Crystal	Symmetry	Case	expt.	Theory	Remark	Result
nickel cobalt antimonide Ni₆CoSb	P6̄m2	-	-	PBEsol+DMFT	-	Sommerfeld coefficient γ 112.08 mJ/(mol K²)
NiAsTe	Pmn2₁	-	-	PBEsol+DMFT	-	Sommerfeld coefficient γ 4.719 mJ/(mol K²)
ScZr2Ti3CuTe2	Amm2	element: Te	-	r2SCAN+rVV10, harmonic, at constant volume	-	molar heat capacity at constant volume at 298 K (harmonic, r²SCAN) 209.7 J/(mol K)
YRuO3	Pnma	-	-	DFT (r2SCAN)	-	constant-volume heat capacity at 50 K 12.5 J/(mol K); constant-volume heat capacity at 100 K 38.0 J/(mol K); constant-volume heat capacity at 200 K 76.5 J/(mol K); constant-volume heat capacity at 298 K 96.5 J/(mol K); constant-volume heat capacity at 600 K 116.5 J/(mol K); constant-volume heat capacity at 1000 K 121.5 J/(mol K)
CaMg₄Sn₅ intermetallic	P4/mmm	-	-	DFT (r2SCAN)	-	E_above_hull 156 meV/atom; cohesive energy per atom 2.69 eV/atom; electronic density of states at the Fermi level N(EF) 0.45 per eV per atom; bare electronic specific heat coefficient γ 10.6 mJ/(mol K²); mass density 4.91 g/cm3; E_form (SOC) -0.164 eV/atom
MgZr₂Fe intermetallic	P4/mmm	-	-	DFT (r2SCAN)	-	E_above_hull 106 meV/atom; cohesive energy per atom 4.42 eV/atom; electronic density of states at the Fermi level N(EF) 0.64 per eV per atom; bare electronic specific heat coefficient γ 6.00 mJ/(mol K²); mass density 5.53 g/cm3
α-Mn-type Ti₅Re₂₄	-	-	Sommerfeld coefficient 111.9 mJ/(mol K²) (from the heat capacity, on a polycrystal)	DFT (r2SCAN)	-	E_above_hull 0.0 meV/atom; cohesive energy per atom 7.31 eV/atom; electronic density of states at the Fermi level N(EF) 0.87 per eV per atom; bare electronic specific heat coefficient γ 59.4 mJ/(mol K²); mass density 17.7 g/cm3; E_form (SOC) -0.253 eV/atom
Re₃Fe₂ intermetallic	P4₁32	-	-	DFT (r2SCAN)	-	E_above_hull 100 meV/atom; cohesive energy per atom 6.29 eV/atom; electronic density of states at the Fermi level N(EF) 0.81 per eV per atom; bare electronic specific heat coefficient γ 9.55 mJ/(mol K²); mass density 16.84 g/cm3; E_form (SOC) 0.109 eV/atom
CaCo₂Ga₃ intermetallic	Cmcm	-	-	DFT (r2SCAN)	-	vibrational entropy S_vib at T = 50 K 16.2 J/(mol K); vibrational entropy S_vib at T = 100 K 61.8 J/(mol K); vibrational entropy S_vib at T = 200 K 141.0 J/(mol K); vibrational entropy S_vib at T = 298 K 195.6 J/(mol K); vibrational entropy S_vib at T = 600 K 297.0 J/(mol K); vibrational entropy S_vib at T = 1000 K 372.6 J/(mol K)
La₃AgSn₃ intermetallic	C2/m	-	-	DFT (r2SCAN)	-	E_above_hull 27 meV/atom; cohesive energy per atom 4.30 eV/atom; electronic density of states at the Fermi level N(EF) 0.46 per eV per atom; bare electronic specific heat coefficient γ 7.63 mJ/(mol K²); mass density 7.02 g/cm3; E_form (SOC) -0.811 eV/atom
nickel gallium phosphide NiGaP	F4̄3m	same cell size and shape as NiAlP	-	PBEsol+DMFT	-	Sommerfeld coefficient γ 2.097 mJ/(mol K²)
ZnRh₂ intermetallic	Fd3̄m	-	-	PBEsol+DMFT	-	Sommerfeld coefficient γ 9.603 mJ/(mol K²)
clinohedrite (CaZnSiO₄·H₂O)	-	-	-	DFT (r2SCAN)	-	vibrational entropy S_vib at T = 50 K 8 J/(mol K); vibrational entropy S_vib at T = 100 K 35 J/(mol K); vibrational entropy S_vib at T = 200 K 98 J/(mol K); vibrational entropy S_vib at T = 298 K 152 J/(mol K); vibrational entropy S_vib at T = 600 K 278 J/(mol K); vibrational entropy S_vib at T = 1000 K 386 J/(mol K)
Mn₆NO	R3̄	-	-	PBEsol+DMFT	not the ground state	Sommerfeld coefficient γ 95.92 mJ/(mol K²)
VFe2C	Pna21	-	-	PBEsol+DMFT	-	Sommerfeld coefficient γ 15.924 mJ/(mol K²)
La₄Ni₈AgPtSb₆	I4̄2m	-	-	PBEsol+DMFT	-	Sommerfeld coefficient γ 36.22 mJ/(mol K²)